First-principles data

crystal  symmetry  case  theory  remark  result  lab value
RbKZnGe  Amm2  -  MS0  -  calculated largest eigenvalue gap in the neighborhood of the Fermi level 0.581 eV; calculated HOMO-LUMO gap 0.581 eV  -
Mg2Cd3HgS6  Cm  As_S (next to 3 Cd and 1 Mg), 1 out of 18  r²SCAN+rVV10  -  calculated largest eigenvalue gap in the neighborhood of the Fermi level 0.985 eV; calculated HOMO-LUMO gap 0.000 eV  -
wurtzite BeO  -  Si_Be, 1 out of 24  PBEsol+SOC  -  calculated largest eigenvalue gap in the neighborhood of the Fermi level 3.382 eV; calculated HOMO-LUMO gap 3.085 eV  undoped BeO (wurtzite, P63mc): band gap = 10.6 eV
ordered Sc0.75Ga0.25N  Pmmm  Zr_Sc (site 3 of 4), 8.33% Zr-doped  HSE  -  calculated largest eigenvalue gap in the neighborhood of the Fermi level 1.261 eV; calculated HOMO-LUMO gap 0.000 eV  -
BeCdSe2  Pna21  -  MS-PBEl  -  calculated largest eigenvalue gap in the neighborhood of the Fermi level 2.303 eV; calculated HOMO-LUMO gap 2.303 eV  -
cubic Mg2Ge  -  Nb_Mg, 1 out of 32  HSE  doubtful: the moment doesn't fit the electron count, so bands are partly filled on this k-mesh  calculated largest eigenvalue gap in the neighborhood of the Fermi level 0.230 eV; calculated HOMO-LUMO gap 0.000 eV; M_tot per cell 2.25 Bohr magnetons; highest spin magnetic moment among all atomic sites 1.283 Bohr magnetons  undoped Mg2Ge (antifluorite, Fm-3m): band gap = 0.54 eV (298 K, indirect)
KAgSiF6  P312  -  TPSSh  -  calculated largest eigenvalue gap in the neighborhood of the Fermi level 4.662 eV; calculated HOMO-LUMO gap 4.662 eV  -
ZB GaAs  -  -  MGGAC  -  calculated largest eigenvalue gap in the neighborhood of the Fermi level 2.043 eV; calculated HOMO-LUMO gap 2.043 eV  band gap = 1.42 eV (sphalerite, 298 K)
GaB4P5  Imm2  -  HSE  -  calculated largest eigenvalue gap in the neighborhood of the Fermi level 0.953 eV; calculated HOMO-LUMO gap 0.953 eV  -
Li2TiF6  P42/mnm  -  SCAN+rVV10  -  calculated largest eigenvalue gap in the neighborhood of the Fermi level 5.188 eV; calculated HOMO-LUMO gap 5.188 eV  -
Sc3Cd2InO8  Cm  V_O^0 (site 8 of 8), supercell of 28 atoms  DD-PBE0  -  calculated largest eigenvalue gap in the neighborhood of the Fermi level 3.382 eV; calculated HOMO-LUMO gap 3.382 eV  -
Cu2Te2O5Cl2  P-4  -  r²SCAN  not the ground state  calculated largest eigenvalue gap in the neighborhood of the Fermi level 1.131 eV; calculated HOMO-LUMO gap 1.119 eV  -